Compound, Symmetry, Theory, Atomic volume [Å³/atom], experiment
face-centered cubic Rh, -, PBEsol, 13, volume = 13.75 Å³/atom (diffraction)
TiTa2Re, Fm-3m, r2SCAN, 17, -
LiBaVO4, "I-4, No. 82", r2SCAN, 15, -
RbEuS2, "R-3m, No. 166", r²SCAN+rVV10, 28, "volume = 28.12 Å³/atom (293 K, diffraction)"
cubic RuSe2, -, PBEsol, 17, volume = 17.41 Å³/atom (diffraction)
K2SnSe3, "P21/c, No. 14", r²SCAN+rVV10, 34, -
Cs2AlGaS4, "C2, No. 5", r2SCAN, 31, -
Sc2Zr2B5C, "P-3m1, No. 164", r2SCAN, 12, -
Ti2NiCu, P21/m, PBE, 14, -
KBaRuO4, "P4/nmm, No. 129", r2SCAN, 15, -
K3AuGe4, "Pmmn, No. 59", r2SCAN, 30, volume = 30.13 Å³/atom (diffraction)
NaLiWO4, "Cc, No. 9", r2SCAN, 15, -
rock-salt ZrN, -, optB88-vdW, 12, volume = 11.99 Å³/atom (diffraction)
Mo2P3, P-6m2, r2SCAN, 16, -
YZnH, "P4/nmm, No. 129", PBEsol, 17, -
cubic perovskite BaPaO3, -, r2SCAN, 18, -